[optB86b-vdW] YInS2 (P-3m1): formation energy per atom = -1.48 eV/atom
[PET-OMAD-S (machine-learned potential)] RuO2 (P42/mnm): atomic volume = 10.3 Å³/atom [experiment: volume = 10.45 Å³/atom (diffraction)]
[rSCAN] ordered In0.25Al0.75Sb (No. 160): atomic volume = 30.9 Å³/atom
[r2SCAN+U] lithium manganese chloride (LiMn2Cl6) (No. 43): calculated Eg^dir = 0.61 eV
[r2SCAN+rVV10] thallium barium tin telluride (Tl2BaSnTe4) (No. 121): shear modulus of elasticity = 8 GPa, elastic modulus (E) = 22 GPa
[DFT-PBEsol] Zr2SiSb3 (No. 115): electrical resistivity at 300 K = 26.7 μΩ·cm
[DFT-PBEsol] cubic HgF2, [111] axis strained uniaxially by -1.6%: wavenumber of the lowest-lying optical phonon at the Brillouin zone centre (negative if imaginary) = 186.3 cm-1
[DFT-PBE] barium scandium uranium oxide (Ba2ScUO6) (No. 225): formation energy per atom = -3.25 eV/atom
[r2SCAN+rVV10] lithium gold chloride (LiAuCl2) (No. 166): calculated density = 5.54 g/cc, E_hull (compound itself excluded from the hull) = 37 meV/atom, atomisation energy per atom = 3.21 eV/atom
[DFT (r2SCAN)] intermetallic ScCoGaAl4 (No. 123): calculated density = 4.23 g/cc, atomisation energy per atom = 4.20 eV/atom, density of states at the Fermi level = 0.274 per eV per atom
[DFT (r2SCAN)] sodium titanium nitride (NaTi3N4) (No. 47): shear modulus of elasticity = 174 GPa, elastic modulus (E) = 420 GPa
[PBE+D3(BJ)] SnSeTe (No. 164): formation energy per atom = -0.15 eV/atom
[r2SCAN+rVV10] cesium copper zinc telluride (CsCuZn2Te3) (No. 131): formation energy per atom = -0.58 eV/atom
[DFT (LDA)] IrO2 (P42/mnm), -2.4% biaxial strain in the (001) plane: DOS within ~0.2 eV of EF = 0.450 states/eV per atom
[DFT (r2SCAN)] lanthanum actinium titanium oxide (LaAcTi2O6) (No. 44): calculated density = 7.32 g/cc, E_hull (compound itself excluded from the hull) = 10 meV/atom, atomisation energy per atom = 6.89 eV/atom, density of states at the Fermi level = 0.34 per eV per atom
[hybrid DFT (HSE06)] La4O4Te3 (No. 38): formation energy per atom = -2.84 eV/atom
[DFT (LDA)] hexagonal GaTe (No. 194), two-dimensional crystal, 1 monolayer: cleavage energy = 0.15 J m-2
[r2SCAN+U] magnesium manganese titanium oxide (Mg4Mn2TiO8) (No. 139): total magnetic moment per atom = 0.00 μ_B/atom
[DFT (LDA)] B2 IrAl (No. 221), 5 GPa (remark: doubtful): DOS within ~0.2 eV of EF = 0.261 states/eV per atom
[r2SCAN+D4] ZrCl4 (Imma): total magnetic moment per atom = 0.00 μ_B/atom
[DFT (r2SCAN)] La2C2I (No. 15): spin polarization of the current (negative for minority spin) = 0.0 %, minimum directional plasma frequency = 0.51 eV, maximum plasma frequency over all directions = 4.16 eV, ρλ product = 38.2 10⁻¹⁶ Ω m², resistivity–mean free path product along the most favorable axis = 16.9 10⁻¹⁶ Ω m², (ρλ)_max (worst axis) = 454.2 10⁻¹⁶ Ω m²
[AM05] vanadium niobium carbide (VNbC) (No. 156), lattice parameters set to TaNbC values (remark: doubtful): average Fermi velocity = 2.071 10⁵ m/s
[DFT-PBE] hexagonal WC, +1% isotropic strain within the (0001) plane (remark: without LO-TO splitting): highest phonon wavenumber at q = 0 (without LO–TO splitting) = 596 cm-1
[AM05] MnP-type RhGe(100) surface, 11.3 Å thick layer (remark: doubtful: it includes the strain energy of another functional's geometry): surface energy = 2.27 J m-2
[DFT (r2SCAN)] Cs4CoO2Te (No. 44): calculated band gap = 0.83 eV
[r2SCAN+rVV10] BiSeBr (No. 31): formation energy per atom = -0.59 eV/atom
[DFT (LDA)] L10 NiCu (No. 123): atomic volume = 10.4 Å³/atom
[DFT (r2SCAN)] Heusler Pd2ZrIn: calculated density = 9.76 g/cc, E_hull (compound itself excluded from the hull) = -28 meV/atom, atomisation energy per atom = 4.82 eV/atom, density of states at the Fermi level = 0.65 per eV per atom
[r2SCAN+rVV10] ZrSiTe (P4/nmm): formation energy per atom = -0.91 eV/atom
[r2SCAN+rVV10] lutetium telluride (Lu2Te3) (No. 70) (remark: without LO-TO splitting): highest phonon wavenumber at q = 0 (without LO–TO splitting) = 161 cm-1
[DFT-PBEsol] MgCN2 (No. 166), (0001) in-plane biaxial strain of +2.4%, no out-of-plane cell relaxation: direction-averaged hole mass mh (harmonic mean) = 1.222 m_e, ΔE vs. the undeformed cell = 6.593 meV/atom, average in-plane stress (tensile positive) = 4.141 GPa
[DFT (LDA)] nickel zirconium silicide (Ni2ZrSi2) (No. 139): atomic volume = 13.1 Å³/atom [experiment: volume = 13.61 Å³/atom (diffraction)]